At the r2SCAN meta-GGA level, Y<sub>2</sub>TaIr<sub>2</sub>PtSb<sub>3</sub> (I-4m2, #119) shows a bulk modulus of 135 GPa. At the r2SCAN meta-GGA level, PdAu<sub>2</sub>Al<sub>6</sub> (Immm, #71) shows a bulk modulus of 118 GPa. At the r2SCAN meta-GGA level, NiSi<sub>4</sub>P<sub>4</sub> (P1, #1) shows a bulk modulus of 98 GPa. At the r2SCAN+rVV10 level, Sr<sub>2</sub>ZnSbAs (Cmc2<sub>1</sub>, #36) shows a bulk modulus of 40 GPa. At the DFT (PBEsol) level, TiNbGa6 (P4/mmm) shows a bulk modulus of 126 GPa. At the r2SCAN meta-GGA level, La<sub>2</sub>Pd<sub>6</sub>Zn (P-3m1, #164) shows a bulk modulus of 115 GPa. According to r2SCAN meta-GGA, Ba7Ti(BO3)6 (R-3) has a bulk modulus of 68 GPa. According to r2SCAN meta-GGA, elpasolite Cs2KBiF6 has a bulk modulus of 33 GPa. At the r2SCAN meta-GGA level, Ba6AuZn5 (Cmmm) shows a bulk modulus of 25 GPa. At the r2SCAN meta-GGA level, B3 lithium chloride shows a bulk modulus of 26 GPa. As measured, LiCl (rocksalt, Fm-3m) has a bulk modulus of 29.8 GPa (298 K, isothermal, from compiled compressibilities). According to r2SCAN+U, bixbyite-type diiron trioxide has a bulk modulus of 202 GPa. Measurements on Fe2O3 (corundum type (alpha), R-3c) find a bulk modulus of 202.7 GPa (ceramic, ultrasonic). According to r2SCAN+rVV10, ZnBeTe<sub>2</sub> (Pna2<sub>1</sub>, #33) has a bulk modulus of 56 GPa. According to r2SCAN meta-GGA, FeRh2Zn (P4/mmm) has a bulk modulus of 208 GPa. At the r2SCAN+rVV10 level, SrSc<sub>4</sub>Pt<sub>5</sub> (R-3m, #166) shows a bulk modulus of 88 GPa. At the r2SCAN+rVV10 level, C13H21NO3 (P21) shows a bulk modulus of 11 GPa. At the r2SCAN meta-GGA level, LaRu<sub>2</sub>Al<sub>5</sub> (Immm, #71) shows a bulk modulus of 92 GPa. According to r2SCAN meta-GGA, La<sub>2</sub>InSi<sub>2</sub> (Pbam, #55) has a bulk modulus of 64 GPa. At the r2SCAN meta-GGA level, Ni<sub>4</sub>Ga<sub>3</sub>Si (R3, #146) shows a bulk modulus of 174 GPa. At the r2SCAN meta-GGA level, MgAl<sub>2</sub>Ge<sub>2</sub> (P-3m1, #164) shows a bulk modulus of 67 GPa. According to DFT (PBEsol), orthorhombic gadolinium orthoaluminate has a bulk modulus of 197 GPa. As measured, it has a bulk modulus of 203 GPa (perovskite, adiabatic aggregate value). At the r2SCAN+D4 level, langbeinite-type dithallium dicadmium sulfate shows a bulk modulus of 33 GPa. According to r2SCAN meta-GGA, Fe2Al (Cmcm) has a bulk modulus of 145 GPa. According to r2SCAN+U, FeTiTaO<sub>6</sub> (P4<sub>2</sub>nm, #102) has a bulk modulus of 227 GPa. At the r2SCAN meta-GGA level, Nb<sub>7</sub>V (I4/mmm, #139) shows a bulk modulus of 161 GPa. At the r2SCAN meta-GGA level, SrZr4N6 (Cmcm) shows a bulk modulus of 186 GPa. According to r2SCAN meta-GGA, Nd<sub>3</sub>Ga (Pm-3m, #221) has a bulk modulus of 46 GPa. According to r2SCAN meta-GGA, Sc<sub>2</sub>GaTe (Cmcm, #63) has a bulk modulus of 68 GPa. At the MACE-MPA-0 (machine-learned potential) level, Ce<sub>2</sub>NiRh<sub>5</sub>B<sub>2</sub> (I4/mmm, #139) shows a bulk modulus of 180 GPa. According to r2SCAN meta-GGA, NP-LaPtSn has a bulk modulus of 99 GPa. At the r2SCAN meta-GGA level, YFeC (P4<sub>2</sub>/mmc, #131) shows a bulk modulus of 118 GPa. At the r2SCAN meta-GGA level, sodium aluminum hydroxycarbonate (Imma, #74) shows a bulk modulus of 61 GPa. According to r2SCAN meta-GGA, AgZn<sub>8</sub>Ga<sub>2</sub> (C2/m, #12) has a bulk modulus of 79 GPa.